{"compound": "Ag8BrCl48Cs16In7", "space_group": "I4/mmm", "method": "a learned potential, harmonic, on a structure that the potential relaxed and DFT didn't", "MLIP ratio of the top to the bottom of the first phonon gap (1 if gapless)": 1.1, "vibrational zero-point energy calculated with a machine learning force field [meV per atom]": 21.8, "vibrational entropy at 298 K by a learned potential [J/(mol K)]": 3608}
{"compound": "ClCsO4Ru", "space_group": "F-43m", "method": "PET-MAD, harmonic, on a structure that the potential relaxed and DFT didn't", "MLIP ratio of the top to the bottom of the first phonon gap (1 if gapless)": 2.66, "vibrational zero-point energy calculated with a machine learning force field [meV per atom]": 52.8, "vibrational entropy at 298 K by a learned potential [J/(mol K)]": 266.7}
{"compound": "Ca2O5Sc2", "space_group": "Cmcm", "method": "PET-MAD, harmonic, on a structure that the potential relaxed and DFT didn't", "MLIP ratio of the top to the bottom of the first phonon gap (1 if gapless)": 1, "vibrational zero-point energy calculated with a machine learning force field [meV per atom]": 61.9, "vibrational entropy at 298 K by a learned potential [J/(mol K)]": 164.7}
{"compound": "CGe", "space_group": "P2_1/m", "method": "PET-MAD, harmonic, on a structure that the potential relaxed and DFT didn't", "MLIP ratio of the top to the bottom of the first phonon gap (1 if gapless)": 1, "vibrational zero-point energy calculated with a machine learning force field [meV per atom]": 101.8, "vibrational entropy at 298 K by a learned potential [J/(mol K)]": 39.2}
{"compound": "Na5AgAl2F12", "space_group": "R3", "method": "a learned potential, harmonic, on a structure that the potential relaxed and DFT didn't", "MLIP ratio of the top to the bottom of the first phonon gap (1 if gapless)": 1.03, "vibrational zero-point energy calculated with a machine learning force field [meV per atom]": 52.6, "vibrational entropy at 298 K by a learned potential [J/(mol K)]": 498}
{"compound": "Ba2CuInS4", "space_group": "P2_1/c", "method": "PET-MAD, harmonic, on a structure that the potential relaxed and DFT didn't", "MLIP ratio of the top to the bottom of the first phonon gap (1 if gapless)": 1.09, "vibrational zero-point energy calculated with a machine learning force field [meV per atom]": 28.9, "vibrational entropy at 298 K by a learned potential [J/(mol K)]": 297.6}
{"compound": "Al5O12Sc3", "space_group": "Ia-3d", "method": "a learned potential, harmonic, on a structure that the potential relaxed and DFT didn't", "MLIP ratio of the top to the bottom of the first phonon gap (1 if gapless)": 1.07, "vibrational zero-point energy calculated with a machine learning force field [meV per atom]": 85.8, "vibrational entropy at 298 K by a learned potential [J/(mol K)]": 264}
{"compound": "OSe4SnSr3", "space_group": "Pmc2_1", "method": "PET-MAD, harmonic, on a structure that the potential relaxed and DFT didn't", "MLIP ratio of the top to the bottom of the first phonon gap (1 if gapless)": 1.12, "vibrational zero-point energy calculated with a machine learning force field [meV per atom]": 28.5, "vibrational entropy at 298 K by a learned potential [J/(mol K)]": 343.8}
{"compound": "CaCuS2Sn", "space_group": "Pm", "method": "PET-MAD, harmonic, on a structure that the potential relaxed and DFT didn't", "MLIP ratio of the top to the bottom of the first phonon gap (1 if gapless)": 1, "vibrational zero-point energy calculated with a machine learning force field [meV per atom]": 30.4, "vibrational entropy at 298 K by a learned potential [J/(mol K)]": 173.0}
{"compound": "AlSe2Tl", "space_group": "I4/mcm", "method": "a learned potential, harmonic, on a structure that the potential relaxed and DFT didn't", "MLIP ratio of the top to the bottom of the first phonon gap (1 if gapless)": 1.39, "vibrational zero-point energy calculated with a machine learning force field [meV per atom]": 29.1, "vibrational entropy at 298 K by a learned potential [J/(mol K)]": 166.4}
{"compound": "I5NaSn2", "space_group": "Cmcm", "method": "a learned potential, harmonic, on a structure that the potential relaxed and DFT didn't", "MLIP ratio of the top to the bottom of the first phonon gap (1 if gapless)": 1, "vibrational zero-point energy calculated with a machine learning force field [meV per atom]": 13.3, "vibrational entropy at 298 K by a learned potential [J/(mol K)]": 448.8}
{"compound": "AlN", "space_group": "F-43m", "method": "a learned potential, harmonic, on a structure that the potential relaxed and DFT didn't", "MLIP ratio of the top to the bottom of the first phonon gap (1 if gapless)": 1.09, "vibrational zero-point energy calculated with a machine learning force field [meV per atom]": 99.8, "vibrational entropy at 298 K by a learned potential [J/(mol K)]": 19.4, "measured": "AlN (P63mc): standard entropy 20.17 J/(mol K) (298.15 K)"}
{"compound": "BaTi4Cu2", "space_group": "Cmmm", "method": "PET-OMat, harmonic, on a structure that the potential relaxed and DFT didn't", "MLIP ratio of the top to the bottom of the first phonon gap (1 if gapless)": 1, "vibrational zero-point energy calculated with a machine learning force field [meV per atom]": 30.1, "vibrational entropy at 298 K by a learned potential [J/(mol K)]": 251.3}
{"compound": "F6MgSi", "space_group": "R-3", "method": "a learned potential, harmonic, on a structure that the potential relaxed and DFT didn't", "MLIP ratio of the top to the bottom of the first phonon gap (1 if gapless)": 1.27, "vibrational zero-point energy calculated with a machine learning force field [meV per atom]": 74.5, "vibrational entropy at 298 K by a learned potential [J/(mol K)]": 137.6}
{"compound": "Ta2W2B", "space_group": "Cmcm", "method": "a learned potential, harmonic, on a structure that the potential relaxed and DFT didn't", "MLIP ratio of the top to the bottom of the first phonon gap (1 if gapless)": 2.24, "vibrational zero-point energy calculated with a machine learning force field [meV per atom]": 45.7, "vibrational entropy at 298 K by a learned potential [J/(mol K)]": 136.0}
{"compound": "ScRuN", "space_group": "Pmma", "method": "a learned potential, harmonic, on a structure that the potential relaxed and DFT didn't", "MLIP ratio of the top to the bottom of the first phonon gap (1 if gapless)": 1, "vibrational zero-point energy calculated with a machine learning force field [meV per atom]": 60.4, "vibrational entropy at 298 K by a learned potential [J/(mol K)]": 58.8}
{"compound": "BaLaO2", "space_group": "R-3m", "method": "PET-MAD, harmonic, on a structure that the potential relaxed and DFT didn't", "MLIP ratio of the top to the bottom of the first phonon gap (1 if gapless)": 1, "vibrational zero-point energy calculated with a machine learning force field [meV per atom]": 32.9, "vibrational entropy at 298 K by a learned potential [J/(mol K)]": 130.0}
{"compound": "BaGe4Rh2S6", "space_group": "Pbca", "method": "a learned potential, harmonic, on a structure that the potential relaxed and DFT didn't", "MLIP ratio of the top to the bottom of the first phonon gap (1 if gapless)": 1.12, "vibrational zero-point energy calculated with a machine learning force field [meV per atom]": 41.3, "vibrational entropy at 298 K by a learned potential [J/(mol K)]": 359}
{"compound": "FO4PbRe", "space_group": "P-1", "method": "a learned potential, harmonic, on a structure that the potential relaxed and DFT didn't", "MLIP ratio of the top to the bottom of the first phonon gap (1 if gapless)": 1.04, "vibrational zero-point energy calculated with a machine learning force field [meV per atom]": 60.9, "vibrational entropy at 298 K by a learned potential [J/(mol K)]": 205.1}
{"compound": "BaCuO3Y", "space_group": "Pbcm", "method": "PET-MAD, harmonic, on a structure that the potential relaxed and DFT didn't", "MLIP ratio of the top to the bottom of the first phonon gap (1 if gapless)": 1.16, "vibrational zero-point energy calculated with a machine learning force field [meV per atom]": 49.0, "vibrational entropy at 298 K by a learned potential [J/(mol K)]": 168.6}
{"compound": "AlLiS4Sn", "space_group": "Imma", "method": "a learned potential, harmonic, on a structure that the potential relaxed and DFT didn't", "MLIP ratio of the top to the bottom of the first phonon gap (1 if gapless)": 1, "vibrational zero-point energy calculated with a machine learning force field [meV per atom]": 49.0, "vibrational entropy at 298 K by a learned potential [J/(mol K)]": 165.2}
{"compound": "NiPtS2", "space_group": "P4_1", "method": "PET-MAD, harmonic, on a structure that the potential relaxed and DFT didn't", "MLIP ratio of the top to the bottom of the first phonon gap (1 if gapless)": 1.3, "vibrational zero-point energy calculated with a machine learning force field [meV per atom]": 48.4, "vibrational entropy at 298 K by a learned potential [J/(mol K)]": 100.0}
{"compound": "OV", "space_group": "Pmmn", "method": "a learned potential, harmonic, on a structure that the potential relaxed and DFT didn't", "MLIP ratio of the top to the bottom of the first phonon gap (1 if gapless)": 1.29, "vibrational zero-point energy calculated with a machine learning force field [meV per atom]": 61.1, "vibrational entropy at 298 K by a learned potential [J/(mol K)]": 37.2, "measured": "OV (Fm-3m): standard entropy 39 J/(mol K) (298 K, quoted from the tables of Robie)"}
{"compound": "Y2Ge", "space_group": "R-3", "method": "PET-OMat, harmonic, on a structure that the potential relaxed and DFT didn't", "MLIP ratio of the top to the bottom of the first phonon gap (1 if gapless)": 1, "vibrational zero-point energy calculated with a machine learning force field [meV per atom]": 23.6, "vibrational entropy at 298 K by a learned potential [J/(mol K)]": 117.3}
{"compound": "K2Na2SrFe3P4O16", "space_group": "P21/c", "method": "a learned potential, harmonic, on a structure that the potential relaxed and DFT didn't", "MLIP ratio of the top to the bottom of the first phonon gap (1 if gapless)": 1.18, "vibrational zero-point energy calculated with a machine learning force field [meV per atom]": 79.4, "vibrational entropy at 298 K by a learned potential [J/(mol K)]": 557}
{"compound": "CrF7Sn", "space_group": "C222_1", "method": "PET-OMat, harmonic, on a structure that the potential relaxed and DFT didn't", "MLIP ratio of the top to the bottom of the first phonon gap (1 if gapless)": 1.04, "vibrational zero-point energy calculated with a machine learning force field [meV per atom]": 54.2, "vibrational entropy at 298 K by a learned potential [J/(mol K)]": 212.4}
{"compound": "CdCu3S5Sb", "space_group": "P-4", "method": "PET-MAD, harmonic, on a structure that the potential relaxed and DFT didn't", "MLIP ratio of the top to the bottom of the first phonon gap (1 if gapless)": 1.3, "vibrational zero-point energy calculated with a machine learning force field [meV per atom]": 33.9, "vibrational entropy at 298 K by a learned potential [J/(mol K)]": 339}
{"compound": "BaSe2Sr3Te2", "space_group": "R-3m", "method": "a learned potential, harmonic, on a structure that the potential relaxed and DFT didn't", "MLIP ratio of the top to the bottom of the first phonon gap (1 if gapless)": 1, "vibrational zero-point energy calculated with a machine learning force field [meV per atom]": 19.2, "vibrational entropy at 298 K by a learned potential [J/(mol K)]": 352.8}
{"compound": "Zr3Ag", "space_group": "Fm-3m", "method": "a learned potential, harmonic, on a structure that the potential relaxed and DFT didn't", "MLIP ratio of the top to the bottom of the first phonon gap (1 if gapless)": 1, "vibrational zero-point energy calculated with a machine learning force field [meV per atom]": 22.0, "vibrational entropy at 298 K by a learned potential [J/(mol K)]": 164.0}
{"compound": "CaLaO2", "space_group": "P-3m1", "method": "PET-MAD, harmonic, on a structure that the potential relaxed and DFT didn't", "MLIP ratio of the top to the bottom of the first phonon gap (1 if gapless)": 1, "vibrational zero-point energy calculated with a machine learning force field [meV per atom]": 45.3, "vibrational entropy at 298 K by a learned potential [J/(mol K)]": 99.6}
{"compound": "AuO6SbZn2", "space_group": "P2/m", "method": "PET-MAD, harmonic, on a structure that the potential relaxed and DFT didn't", "MLIP ratio of the top to the bottom of the first phonon gap (1 if gapless)": 1, "vibrational zero-point energy calculated with a machine learning force field [meV per atom]": 65.2, "vibrational entropy at 298 K by a learned potential [J/(mol K)]": 210}
{"compound": "CoO8SnTa2", "space_group": "Cmmm", "method": "a learned potential, harmonic, on a structure that the potential relaxed and DFT didn't", "MLIP ratio of the top to the bottom of the first phonon gap (1 if gapless)": 1, "vibrational zero-point energy calculated with a machine learning force field [meV per atom]": 70.0, "vibrational entropy at 298 K by a learned potential [J/(mol K)]": 226}